Calculated properties

K2SrThS4 (No. 10) by r2SCAN+rVV10 -> elastic stiffness constant C11 80.5 GPa, elastic stiffness constant C12 23.8 GPa, elastic stiffness constant C13 23.3 GPa, elastic stiffness constant C22 88.4 GPa, elastic stiffness constant C23 24.1 GPa, elastic stiffness constant C33 59.4 GPa
Cs4Ti3S14 (No. 15) by r2SCAN+rVV10 -> cell volume per atom 26.8 Å³/atom [experimental value: volume 26.74 Å³/atom (153 K, diffraction)]
BaMg2Si2 (I4/mmm) by r2SCAN + spin-orbit coupling (remark: The undoped crystal's own electrons and holes change the coefficient by 10 μV/K or more up to 10²¹ per cm³ at 300 K, up to 10²¹ at 600 K and up to 10²¹ at 900 K, and the second set's often at heavier doping and lower temperature too. Those values, of which some even have their sign reversed, hang on the overlap, and on giving electrons and holes the same relaxation time. r2SCAN can close a real gap. HSE06 gives these bands no gap) -> intrinsic electrical conductivity divided by the relaxation time at 300 K 78 ×10¹⁸ per Ω m s, intrinsic electrical conductivity divided by the relaxation time at 600 K 82 ×10¹⁸ per Ω m s, intrinsic electrical conductivity divided by the relaxation time at 900 K 90 ×10¹⁸ per Ω m s
MgTe (No. 87) by r2SCAN + spin-orbit coupling -> r2SCAN band gap with spin-orbit coupling 2.97 eV [experimental value: MgTe (phase not stated): band gap 3.5 eV (approximate value)]
amorphous Zr54La46 oxide by r2SCAN+rVV10 (remark: a learned potential made the glass) -> harmonic heat capacity at 500 K 0.448 J g⁻¹ K⁻¹, harmonic heat capacity at 600 K 0.460 J g⁻¹ K⁻¹
P2S7 (P21/c), (100) surface, ending in S over S by r2SCAN+rVV10 -> surface energy γ 0.15 J m-2
PtCu2P2 (No. 63), nonmagnetic calculation by r2SCAN+rVV10 -> ΔEf 0.18 eV atom⁻¹
BiO2 (No. 15), H interstitial defect (H_i), in equilibrium with the competing phases the host would decompose into by r2SCAN with HSE06 band edges (remark: further charges may be stable) -> midgap formation energy -0.19 eV
CaYGa2Al2 (No. 164) by r²SCAN -> mean Bader atomic volume of calcium 15.6 Å3, mean Bader atomic volume of yttrium 17.1 Å3, mean Bader atomic volume of gallium 34.9 Å3, mean Bader atomic volume of aluminum 16.8 Å3
CaB2S4 (Cccm), at 300 K by r²SCAN -> phonon frequency below which 50% of the heat is carried for a grain size of 100 nm 141 1/cm, phonon frequency below which 90% of the heat is carried for a grain size of 100 nm 286 1/cm
TaV3Pt4Al4 (No. 215) by r²SCAN -> theoretical bandgap 0.23 eV
gamma-InSe (R3m), neutral Se vacancy, site 3a at 0 0 0.49, Se-rich by r2SCAN+rVV10 -> defect formation energy (no ionic relaxation) 3.06 eV, total magnetic moment change ΔM 0.0 Bohr magnetons
Cr2Pd9Sb (No. 123), neutral vacancy on the Cr sublattice (VCr), calculated in a cell of 24 atoms by HSE06 -> average DOS within approximately ±0.4 eV of the Fermi level 0.569 states/eV per atom, spin polarization P close to the Fermi level 36.60 %, net spin magnetic moment per cell 8.931 Bohr magnetons, maximum local spin moment 3.718 Bohr magnetons
NaIn(TeO3)2 (Pbca) by r²SCAN -> mean Bader atomic volume of sodium 9.4 Å3, mean Bader atomic volume of indium 11.6 Å3, mean Bader atomic volume of tellurium 18.3 Å3, mean Bader atomic volume of oxygen 15.6 Å3
DyAgTe2 (P-421m) by HSE06 -> intrinsic electrical conductivity divided by the relaxation time at 900 K 0.00088 ×10¹⁸ per Ω m s
HfRuCoAl (F-43m), Sn substituting for Al, 1 in 8 by MS-PBEl (remark: doubtful: it includes the strain energy of another functional's geometry) -> ΔE_sub 1.10 eV
NbNiB3 (No. 63) by r²SCAN -> bulk elastic modulus 282 GPa
GaNb4Se4S4 (No. 216) by r²SCAN -> density 5.27 g/cm^3
Cs24Al2Si2Sb6P6Te (No. 147) by r²SCAN -> density 3.93 g/cm^3, atomisation energy per atom 2.33 eV atom⁻¹
HfTi2NiRh2Al3 (No. 38) by r²SCAN -> density of states at the Fermi level with spin-orbit coupling 0.22 per eV per atom, binding energy per atom relative to free atoms (SOC included) 5.35 eV atom⁻¹
C15H10MnO7 (No. 15) by r2SCAN+rVV10 shifted to the HSE06 gap -> theoretical optical absorption onset relative to Eg 0.03 eV, direct optical absorption onset E_onset at 10 μm⁻¹ 3.65 eV, optical absorption coefficient for vertical transitions at a wavelength of 589 nm 0.00 per μm, maximum theoretical PV efficiency for a 0.5-micrometer-thick absorber (direct absorption only) 8.1 %
InAm2NbO7 (No. 74) by r²SCAN -> cell volume per atom 13.5 Å³/atom
C8H10CoN4O6S2 (P-1) by r2SCAN+rVV10 (remark: without LO-TO splitting) -> maximum zone-center phonon frequency (no LO-TO splitting) 3493 1/cm
Al17O21N3 (No. 1), electron transport by r2SCAN + spin-orbit coupling -> highest power factor normalised by the relaxation time at 300 K 2.6 ×10¹⁰ W/(m K² s), highest power factor normalised by the relaxation time at 600 K 7.2 ×10¹⁰ W/(m K² s), highest power factor normalised by the relaxation time at 900 K 13 ×10¹⁰ W/(m K² s)
Eu2O(OH)2 (No. 164) by r2SCAN+rVV10 -> local magnetic moment on Eu 6.66 Bohr magnetons
Ti2Ru2CoCuAl2 (I-4) by MACE-MPA-0 (machine-learned potential) -> cell volume per atom 13.6 Å³/atom
Fe5RhIr6 (Cmmm) by r²SCAN -> ΔEf -0.14 eV atom⁻¹
CuBeGaSe3 (No. 8), free holes by HSE06 + spin-orbit coupling -> highest power factor normalised by the relaxation time at 300 K 13 ×10¹⁰ W/(m K² s), highest power factor normalised by the relaxation time at 600 K 24 ×10¹⁰ W/(m K² s), highest power factor normalised by the relaxation time at 900 K 33 ×10¹⁰ W/(m K² s)
W2NiB2 (No. 71), free holes by HSE06 + spin-orbit coupling -> thermopower S with 1e+18 carriers/cm³ at 300 K -6 μV K⁻¹, thermopower S with 1e+19 carriers/cm³ at 300 K -4 μV K⁻¹, thermopower S with 1e+20 carriers/cm³ at 300 K 8 μV K⁻¹, thermopower S with 1e+21 carriers/cm³ at 300 K 51 μV K⁻¹
Zn3InAlSe6 (No. 146) by r2SCAN+rVV10 -> ΔEf -0.83 eV atom⁻¹
Li2MnSnSe4 (I-4), -1.5% biaxial strain in the (001) plane by PBEsol -> cell volume per atom 24.5 Å³/atom
Ag2PdSn (No. 187) by HSE06 (remark: doubtful: it includes the strain energy of another functional's geometry) -> ΔEf 0.08 eV atom⁻¹